First-principles data

formula; symmetry; case; expt.; functional; result
ZnCo3O7; R-3, #148; evaluated at temperature T = 600 K; -; r²SCAN+U; "frequency below which heat is carried in 100 nm grains (50%) 81 cm-1; frequency below which heat is carried in 100 nm grains (90%) 249 cm-1"
Si2Te3; P-31m; -; Si2Te3 (P-31c): formation enthalpy -18.6 kcal/mol (298 K); r²SCAN+rVV10; formation energy 0.00 eV per atom
Ca2Hf7O16; R-3, #148; -; -; GW (G₀W₀@r²SCAN); calculated band gap 6.52 eV
Ba2Cu3O6; P2/m, #10; -; -; r²SCAN shifted to the HSE06 gap; "refractive index at long wavelengths 2.44; electronic permittivity 5.95; refractive index at 589 nm 3.27; birefringence at long wavelengths 0.999; birefringence at 589 nm 2.934; onset of direct absorption at 1 per μm 1.68 eV"
ordered Ga0.5Al0.5As0.5P0.5; R3m, #160; -; -; r2SCAN; bulk modulus 81 GPa
NaLi2AsO4; Pmn21; -; -; r2SCAN; "rms displacement along one axis at 0 K (Na) 0.068 Å; rms displacement along one axis at 0 K (Li) 0.080 Å; rms displacement along one axis at 0 K (As) 0.037 Å; rms displacement along one axis at 0 K (O) 0.060 Å"
RbH2I3O9; P1, #1; Cl_{O} center, 1a site at x = 0.0, y = 0.58, z = 0.06, in equilibrium with the competing phases the host would decompose into; -; r²SCAN with HSE06 band edges; formation energy with Fermi level in mid gap 2.55 eV
La16Ni7MnIr8O48; P-1, #2; -; -; r²SCAN+U; "density 8.31 g/cm³; energy above competing phases 11 meV/atom"
CaNiGe2; Cmcm, #63; -; -; r2SCAN; "superconducting gap 0.068 meV; London penetration depth 48 nm; coherence length 1400 nm; Sommerfeld coefficient with phonon enhancement 5.7 mJ/(K² mol of formula units); states of both spins at Fermi level 0.42 per eV per atom; plasma energy 4.9 eV"
LiLa4CoO8; Cmmm, #65; -; -; r²SCAN+U and HSE06; "electronic permittivity 4.65; ionic permittivity 31.1; refractive index 2.16; birefringence 0.026; reflectance below the gap 0.134; electronic polarisability 23.9 Å³ per formula unit"
Fe4Sb12Te; Im-3; -; -; r2SCAN; sizes of spin moments (with spin-orbit coupling, Fe) 2.02 μB
ZrNi; Pmma, #51; -; -; r2SCAN; states at the Fermi level 0.53 per eV per atom
KLiSi10O21; P2/c; -; -; r²SCAN+rVV10; "mean surface energy of the equilibrium shape 0.48 J/m²; share of the equilibrium shape on its main form of face 41 %; flatness of the equilibrium shape 2.7; elongation of the equilibrium shape 2.32; sphericity of the equilibrium shape 0.64; formation energy of a 5 nm particle -2.881 eV per atom"
Cu2Co3PdSe8; R3m; -; -; r2SCAN; "states at the Fermi level per eV per atom of its element (Cu 3d) 0.34; states at the Fermi level per eV per atom of its element (Co 3d) 0.50; states at the Fermi level per eV per atom of its element (Pd 4d) 0.61; states at the Fermi level per eV per atom of its element (Se 4p) 0.51"
BaMg2P2; P-3m1; -; -; r2SCAN; "lattice thermal conductivity along a at 300 K by the Boltzmann equation in r2SCAN 7.11 W/(m K); lattice thermal conductivity along b at 300 K by the Boltzmann equation in r2SCAN 7.11 W/(m K); lattice thermal conductivity along c at 300 K by the Boltzmann equation in r2SCAN 5.19 W/(m K); free path beyond which half of the heat is carried at 300 K by the Boltzmann equation in r2SCAN 50.3 nm; mean lattice thermal conductivity with one isotope of each element at 300 K by the Boltzmann equation in r2SCAN 6.57 W/(m K); share of the heat-carrying phonons' scattering that is by four-phonon collisions at 300 K by the Boltzmann equation in r2SCAN 4.0 %"
KAg2PS4; I-42m; -; volume 22.56 Å³/atom (diffraction); optB88-vdW; volume 22.9 Å³ per atom